Simulation summary

When cristobalite-like germanium(IV) selenide (space group I-42d) is calculated with r²SCAN+SOC, the relaxation-time-normalized electrical conductivity of the undoped crystal at 900 K is 0.00014 ×10¹⁸ per Ω m s.
We ran r²SCAN+rVV10 on Pm-3m LiTl(110) on R-3m LiPb(01-12) and found that its work of separation is 1.14 J m-2, its shortest interfacial contact distance is 2.98 angstrom and its work function difference (LiTl minus LiPb) is -0.257 eV.
When WHfTe2S2 (space group Cm) is calculated with BEEF-vdW, the DOS within ~0.4 eV of EF is 0.570 states/eV per atom.
We ran r²SCAN+rVV10 on AlGaRb2Se4 (space group Fddd) and found that its energy above the ground-state hull is 40 meV atom⁻¹, its cohesive energy (E_coh) is 3.62 eV/atom and its mass per unit volume is 3.91 g/cm^3.
When antifluorite dilithium oxide is calculated with RPBE, the atomic volume is 9 Å³ per atom. Measurements on Li2O (Fm-3m) find a volume of 8.22 Å³/atom (diffraction).
We ran r²SCAN on Ta4Ti2Ge3C3 (space group C2/c) and found that its germanium 4p occupation number per atom is 2.9, its band center ε_4p − EF of occupied Ge states is -3.58 eV, its carbon 2p occupation number per atom is 3.3 and its band center ε_2p − EF of occupied C states is -4.76 eV.
When AlInS2 (space group Pnma) is calculated with HSE, the calculated largest gap near EF is 1.380 eV and the calculated highest occupied to lowest unoccupied eigenvalue gap is 1.380 eV.
When C9H11N3O3S2 (space group P-1) is calculated with r²SCAN+rVV10, the formation enthalpy is -0.2 eV/atom.
When GdSBr (space group P4/nmm) is calculated with GGA-PBEsol, the net magnetization is 2.3 Bohr magnetons per atom.
We ran r²SCAN on Pt8NiLa2Ca (space group R-3m) and found that its Ni quadrupolar coupling magnitude is 5.49 MHz and its highest Ni NQR frequency is 2.75 MHz.
We ran r²SCAN+U+rVV10 on vanadium(IV) bromide (VBr4) (space group P-42m) and found that its energy above the ground-state hull is 78 meV atom⁻¹ and its mass per unit volume is 3.67 g/cm^3.
We ran mBEEF on LaTa2Ge2 (space group I4/mmm) and found that its formation enthalpy is -0.5 eV/atom.
When La5Se5S (space group C2/m) is calculated with r²SCAN+rVV10, the ε1 at 633 nm is 2.6 and the absorptive part ε2 of the complex permittivity for 633 nm light is 1.5.
We ran WC on Pd4SrO8 (space group R-3m) (remark: doubtful: it includes the strain energy of another functional's geometry) and found that its formation enthalpy is -0.9 eV/atom.
When Gd-155 Mossbauer data on SnPtGd (space group Pnma) is calculated with r²SCAN, the Gd IS (vs. SmPd3 source) is 0.48 mm/s, the nuclear quadrupole coupling constant of gadolinium is 1.38 mm/s, the main component Vzz of the EFG tensor at Gd is 3.15 ×10²¹ V/m² and the gadolinium electric field gradient (EFG) asymmetry parameter is 0.11.
When CaSr2F6 (space group I4/mmm) is calculated with a hybrid's calculation of manganese's light (HSE06 ΔSCF on r²SCAN+U's structure, scaled to measurement), the Mn²⁺ photoluminescence (PL) energy is 2.42 eV.